Within PET-OMat-S+D3(BJ) (machine-learned potential), β-ZrNCl is found to have a mean atomic volume of 17.1 A^3/atom. When it is measured, the volume is 17.29 Å³/atom (diffraction).
Within DFT (PBE), Pb₄TeSe₃ [Pm3̄m, No. 221] is found to have a bulk modulus B of 44 GPa.
Within DFT (LDA), chalcopyrite CuGaSe₂ is found to have a mean atomic volume of 21.0 A^3/atom. When CuGaSe2 (I-42d) is measured, the volume is 21.76 Å³/atom (293 K, diffraction).
Within DFT (PBE), Hf₂Cd [I4/mmm, No. 139] (in the Hf₂Cu lattice) is found to have a near-Fermi-level density of states (DOS, window half-width ≈ 0.2 eV) of 0.741 states/eV per atom and an avg. Fermi velocity vF of 4.112 10⁵ m/s.
Within DFT (r2SCAN), the (110) surface of ZnSnSb2 [I-42d] (4.4 Å film) is found to have an average nearest-neighbor distance of 2.667 Å, a slab thickness d between the centres of the outermost atoms of 2.976 Å and a separation of the closest pair of atoms of 2.602 Å.
BiF4 [Cmce] was studied in r2SCAN+rVV10, where its volumetric mass density equals 7.61 g/cm3, its E_hull (compound itself excluded from the hull) equals 102 meV per atom, its E_coh equals 3.37 eV atom⁻¹ and its density of states at the Fermi energy equals 0.34 per eV per atom.
Within DFT (r2SCAN), KAgNb₂O₆ [R3m, No. 160] is found to have a total magnetic moment per atom of 0.00 Bohr magnetons per atom.
IrNi₇Si₈ [Cm, No. 8] (at a pressure of 4 GPa) was studied in PET-OMat-S (machine-learned potential), where its mean atomic volume equals 12.2 A^3/atom.
Within revTPSS, a (100)-oriented surface of SnGeO₄ [Cmmm, No. 65] (film thickness 12.9 Å) (remark: doubtful: it includes the strain energy of another functional's geometry) is found to have a surface energy γ of 1.12 J/m2.
Within DFT (PBEsol), B2NP [R3m] (+0.8% uniaxial strain along [0001]) is found to have an elastic strain energy of 0.980 meV per atom and a uniaxial stress (tension positive) of 4.603 GPa.
Within derived from perturbation theory for the dielectric response (r2SCAN), Pb₂HfS₄ [Cmce, No. 64] is found to have a greatest of the three principal refractive indices of 3.25 and a mean Born dynamical charge on Pb of 3.86 e.
Within DFT (LDA), delafossite CuGaO2 [R-3m] (+1.2% uniaxial strain along [0001]) (remark: doubtful) is found to have a mh* (harmonic average over directions) of 0.958 m0.